Simulation summary

We ran r2SCAN meta-GGA on ZrCo₄Ga₃ (R3̄m) and found that its largest atomic moment is 1.06 μB, its magnetisation is 0.00 T, its size of the spin polarisation at Fermi level is 0.00 % and its lead of parallel spins over the best other order is -38 meV per magnetic atom.
We ran r²SCAN+rVV10 on C₆H₆CuN₂O₄ (C2/c) and found that its elastic constant (C46) is -4.9 GPa.
We ran HSE06 hybrid DFT on Cs2PdPt3O6 (R-3m) and found that its calculated band gap is 1.1 eV.
We ran r2SCAN meta-GGA on Mg3Rh4Sn (R-3m) and found that its reflectance (450 nm) is 52 %, its reflectance (550 nm) is 53 %, its reflectance (633 nm) is 55 % and its reflectance (650 nm) is 56 %.
When C₁₂H₁₁Cl₂N₅O₂ (P1̄) is calculated with r²SCAN with spin–orbit coupling, the valence spin splitting is 0.00 meV, the valence spin splitting coefficient α is 0.00 eV Å, the conduction spin splitting is 0.00 meV and the conduction spin splitting coefficient α is 0.00 eV Å.
We ran r2SCAN meta-GGA on CaMgTi₂O₆ (R3) and found that its mean Bader basin volume (Ca) is 11.3 Å³, its mean Bader basin volume (Mg) is 4.8 Å³, its mean Bader basin volume (Ti) is 7.0 Å³ and its mean Bader basin volume (O) is 13.4 Å³.
We ran r²SCAN+rVV10 on the bcc Mo(111)/tetragonal SrMoO₄(001) interface (remark: this method failed a lab check: work of separation) and found that its work of separation is 1.68 J/m².
When Hf5BSn3 (P63/mcm) is calculated with SevenNet-0 (machine-learned potential), the elastic constant C44 is 43.91 GPa, the Poisson's ratio (Hill average) is 0.328, the longitudinal speed of sound in a polycrystal is 3.918 km/s, the transverse speed of sound in a polycrystal is 1.982 km/s and the elastic Debye temperature is 243.2 K.
We ran r2SCAN meta-GGA on RbZn₂(BO₃)Br₂ (R32) and found that its formation energy is -1.9 eV/atom.
When BaAu₂Ge (I4̄m2) is calculated with r2SCAN meta-GGA, the bulk modulus is 60 GPa.
We ran HSE06 hybrid DFT on Ga₂AlPSb₂ (I4̄m2) (fixed Ga₂AlAsSb₂ cell) and found that its lowest optical phonon at the zone centre (negative if imaginary) is 46.13 cm⁻¹.
When C16H20O2P2 (P21/c) is calculated with r²SCAN+rVV10, the electron mass (along b) is 4.0 m_e and the electron mass (along a) is 4.4 m_e.
When a neutral Te-on-Au antisite in AuSn3Te4 (R3m) (32-atom cell, from the pure elements) is calculated with r2SCAN meta-GGA, the formation energy is 0.6 eV.
We ran r²SCAN+rVV10 on Rb₃Bi₅Cu₂S₁₀ (Pnnm) and found that its band centre from the valence band top (filled shells, Cu 3d) is -1.50 eV, its electrons per atom (filled shells, S 3p) is 4.8 and its band centre from the valence band top (filled shells, S 3p) is -2.97 eV.
We ran r2SCAN meta-GGA on Rh₅CuIn₆ (P2/m) (remark: metallic, and in good metals electrons carry most of the heat) and found that its bulk over shear modulus is 3.07, its longitudinal sound speed is 4.59 km/s, its transverse sound speed is 2.19 km/s, its mean sound speed is 2.46 km/s, its Debye temperature is 288 K and its minimum lattice thermal conductivity is 0.77 W/(m K).
When Ca₂LaBiO₆ (R3̄) is calculated with r2SCAN meta-GGA, the hole mass (in the ab plane) is 4.5 m_e and the hole mass (along c) is 4.5 m_e.
When Ag₅BiS₄ (Pmmn) is calculated with r2SCAN meta-GGA, the energy above hull is 60 meV/atom, the cohesive energy is 2.99 eV/atom, the density is 6.71 g/cm³ and the formation energy with spin-orbit coupling is -0.113 eV/atom.
When YIn₂CrS₆ (R3) is calculated with r2SCAN meta-GGA, the elastic constant (C11) is 134 GPa, the elastic constant (C12) is 67.8 GPa, the elastic constant (C13) is 58.5 GPa, the elastic constant (C33) is 120 GPa, the elastic constant (C44) is 36.4 GPa and the elastic constant (C14) is -2.5 GPa.
When LaIrTe (F4̄3m) is calculated with HSE06 hybrid DFT, the calculated least direct gap is 0.35 eV.
When Sc₄C₃ (I4̄3d) (-2.4% biaxial strain in (110), no Poisson relaxation) is calculated with HSE06 hybrid DFT, the calculated smallest direct gap is 0.842 eV, the energy relative to the unstrained cell is 15.47 meV/atom and the mean in-plane stress, positive in tension is -8.093 GPa.
When SrSnO3 (Imma) (+2.4% uniaxial strain along [010]) is calculated with HSE06 hybrid DFT, the volume is 13 Å³/atom. As measured, unstrained SrSnO3 (Pnma) has a volume of 13.07 Å³/atom (diffraction).
When a La monovacancy (VLa) in RbLaW₂O₈ (C2/m) is calculated with HSE06 hybrid DFT (remark: further charges may be stable), the transition level above valence band (+3/+1) is 0.70 eV, the transition level below conduction band (+3/+1) is 4.49 eV, the transition level above valence band (+1/-3) is 1.81 eV and the transition level below conduction band (+1/-3) is 3.39 eV.
We ran r2SCAN meta-GGA on Ta₂Ir₂GaSb (I4̄2d) (temp. 300 K) and found that its lattice thermal conductivity (a) is 20 W/(m K), its lattice thermal conductivity (b) is 20 W/(m K) and its lattice thermal conductivity (c) is 18 W/(m K).
We ran r²SCAN+U on tetragonal spinel CuCr₂O₄ (remark: may be too low, without LO-TO splitting) and found that its highest phonon frequency is 639 cm-1.
We ran DFT-LDA on ZnAl2SeTe3 (P1) (remark: doubtful) and found that its hole mass (harmonic mean over directions) is 0.324 m_e.
We ran HSE06 hybrid DFT on LiInRh₄O₈ (F4̄3m) and found that its calculated least direct gap is 2.35 eV and its calculated band gap with spin-orbit coupling is 2.35 eV.
We ran DFT (PBEsol) on CrCoPt2 (P4/mmm) and found that its resistivity at 300 K (a) is 6.1 μΩ cm and its resistivity at 300 K (c) is 8.6 μΩ cm.
When o-ErMnO₃ is calculated with r²SCAN+U, the mean Bader charge (Er) is 2.20 e, the mean Bader charge (Mn) is 1.80 e and the mean Bader charge (O) is -1.33 e.
When Mn₃Al₅ (P4/mmm) is calculated with PET-OMat-S (machine-learned potential), the formation energy is -0.2 eV/atom.
When KSn2Cl5 (I4/mcm) is calculated with r²SCAN+rVV10, the gap slope with pressure is -87.5 meV/GPa, the calculated gap slope with log volume is 1.55 eV, the calculated least direct gap slope with log volume is 1.01 eV and the hydrostatic bulk modulus is 17.7 GPa.
We ran r2SCAN meta-GGA on Cr3S4 (Fd-3m) and found that its reflectance (450 nm) is 21 %, its reflectance (550 nm) is 29 %, its reflectance (633 nm) is 33 % and its reflectance (650 nm) is 35 %.
We ran HSE06 hybrid DFT on Ce3EuO4Cl4 (Pmm2) and found that its sizes of the largest moments within atomic spheres (Eu) is 6.08 μB and its sizes of the largest moments within atomic spheres (Ce) is 0.91 μB.